{"compound": "NaLi2CaAlSiN4", "space_group": "Pc, #7", "method": "an estimate of Ce³⁺'s light (PBEsol ΔSCF and a learned potential's force constants)", "estimated ΔE_Stokes(Ce³⁺) [eV]": 0.19, "estimated bandwidth of each component of the Ce³⁺ emission doublet at 300 K [meV]": 183}
{"compound": "Gd5Sc3O12", "space_group": "R-3, #148", "system": "site: Gd1", "method": "an estimate of Ce³⁺'s light (PBEsol ΔSCF and a learned potential's force constants)", "estimated ΔE_Stokes(Ce³⁺) [eV]": 0.38, "estimated bandwidth of each component of the Ce³⁺ emission doublet at 300 K [meV]": 267}